First-principles data

At the r2SCAN meta-GGA level, CsCl-type RhFe shows an αV/3 at 100 K of 5.5 10⁻⁶/K, an αV/3 at 200 K of 8.2 10⁻⁶/K, an αV/3 at room temperature of 8.9 10⁻⁶/K, an αV/3 at 400 K of 9.2 10⁻⁶/K, an αV/3 at 500 K of 9.4 10⁻⁶/K and an αV/3 at 700 K of 9.6 10⁻⁶/K. In the lab, it shows a linear thermal expansion coefficient of 9.5 10⁻⁶/K (295 K, measured value quoted from Ibarra and Algarabel).
At the r2SCAN meta-GGA level, layered RhLiO2 shows a calculated Eg of 1.85 eV.
According to r²SCAN+rVV10 shifted to the HSE06 gap, monoclinic Cs2AsTe3 (P21/c, monoclinic) has a refractive index (589 nm, nearly ⊥ bc plane) of 2.82, a n at 589 nm along the indicatrix axis 9° from the crystallographic c axis of 2.53 and a RI at 589 nm (along b) of 3.49.
According to r²SCAN+DMFT at 600 K, hexagonal AlTi4N3 (aluminum titanium nitride) (P63/mmc, hexagonal) has a relative DMFT spectral weight of the magnetic ions at the poorer gap edge (taken as 0 for no gap or a gap set by a wide band) of 0.00 %.
According to HSE06+D3(BJ), monoclinic SeO2 (C2/c, monoclinic) (remark: doubtful: it relaxed to a cell whose proportions differ from the given one's by over 8%) has a calculated minimum direct energy gap of 4.863 eV.
According to rev-vdW-DF2, monoclinic Sn4NbS8Se2 (C2/m, monoclinic) has a calculated Eg of 0.00 eV.
At the r2SCAN meta-GGA level, tetragonal Hf-Pt-Ga compound Hf3Pt12Ga (P4/mmm, tetragonal) shows an unscreened intraband plasma energy of 2.59 eV, a minimum unscreened plasma energy over polarizations of 2.36 eV, a lowest plasmon energy of 13.43 eV, a solar absorptance at zero transmittance of 45 %, a luminous transmittance of a 10 nm thick film of 13 % and a width of the energy range where the principal components of Re ε differ in sign of 0.00 eV.
According to r2SCAN meta-GGA, orthorhombic LaCoSi3 (lanthanum cobalt silicide) (Cmmm, orthorhombic) has an average net Bader charge per La atom of 1.45 e, an average net Bader charge per Co atom of -0.73 e and an average net Bader charge per Si atom of -0.24 e.
According to r2SCAN meta-GGA, Sr2AgAu4Si3 (P-4m2) has a per-atom electron population of the occupied Ag(4d) states of 9.9, a mean energy of the filled silver 4d states measured from the Fermi level of -4.90 eV, a per-atom electron population of the occupied Au(5d) states of 9.6, a mean energy of the filled gold 5d states measured from the Fermi level of -5.27 eV, a per-atom electron population of the occupied Si(3p) states of 3.4 and a mean energy of the filled silicon 3p states measured from the Fermi level of -3.24 eV.
According to r2SCAN meta-GGA, Rh3Si (Pnma) has a Rh 4d contribution to N(EF) in states per eV per Rh atom of 0.63 and a Si 3p contribution to N(EF) in states per eV per Si atom of 0.070.
At the r²SCAN+rVV10 level, the Hf3Al3C5(0001)/MnF2(101) interface shows a shortest distance across the interface of 1.77 Å and an interface dipole (ID) of -0.66 eV.
According to r²SCAN+rVV10, the LuMg(110)/SrF2(111) interface (remark: this method failed a lab check: work of separation) has a work of separation (WoS) of 0.80 J/m².
At the r2SCAN meta-GGA level, Er3GaS6 (Cmc21) (remark: 4f levels left out) shows a calculated Eg of 2.50 eV. Measurements on it find a band gap of 3.08 eV (powder, optical absorption edge).
According to HSE06 hybrid DFT, tetragonal Ru-Rh-Al compound Ru2RhAl3 (P4/mmm, tetragonal) has a calculated Eg of 0.00 eV.
At the r2SCAN meta-GGA level, ZnP2S6 (C2/c) shows a phonon cut-off frequency ν_max of 669 cm^-1, a frequency of the uppermost LO branch as q → 0 of 667 cm^-1, a mean phonon frequency of 266 cm^-1, a Debye temperature from the mean phonon frequency of 511 K, a maximum phonon gap of 43 cm^-1 and an energy of zero-point lattice vibrations of 49.5 meV atom⁻¹.
At the r2SCAN meta-GGA level, orthorhombic Ca-Ag-Ga compound CaAgGa (Imm2, orthorhombic) shows a bulk modulus B of 59 GPa.